δ-UO3 by DFT (r2SCAN) => volume 17.7 Å³/atom [experiment: volume = 18.06 Å³/atom (diffraction)]
BaFeF4 [Cmc21] by B3LYP => volume 16.0 Å³/atom [experiment: volume = 15.33 Å³/atom (diffraction)]
CuCsAsO4 [C2/m] by r2SCAN+U => volume 17.8 Å³/atom
CuNa2AsO4 [P1] by DFT (PBEsol) => volume 13.6 Å³/atom
Sn3WV12 [Pmmm] by DFT (r2SCAN) => volume 14.9 Å³/atom
InTiNi2 [Fm-3m] by DFT (PBEsol) => volume 13.8 Å³/atom
CH2N4 [P1] by PBEsol+D3(BJ) => volume 10.0 Å³/atom
Pt4Ni3W2 [C2/m] by DFT (r2SCAN) => volume 13.7 Å³/atom
FeGe2C6P6 [P-31m] by DFT (LDA) => volume 17.8 Å³/atom
Sn3S5 [P-1] by r2SCAN+rVV10 => volume 24.8 Å³/atom
YSF [Pnma] by DFT (r2SCAN) => volume 20.5 Å³/atom [experiment: YSF (P63/mmc): volume = 19.75 Å³/atom (diffraction)]
Ir6FeCr [P4/mmm], 1 + 1 superlattice by SevenNet-0 (machine-learned potential) => volume 13.9 Å³/atom
rock-salt PbTe [Fm-3m] by r2SCAN+rVV10 => volume 34.2 Å³/atom [experiment: volume = 33.61 Å³/atom (298 K, diffraction)]
Ti2HfSiC4 [P3m1], -0.8% biaxial strain in the (0001) plane by PET-OMat-S+D3(BJ) (machine-learned potential) => volume 12.8 Å³/atom
Sb4O2S2TeSe [P1] by MACE-MPA-0+D3(BJ) (machine-learned potential) => volume 23.2 Å³/atom
ScKSe2 [R-3m] by AM05 => volume 25.8 Å³/atom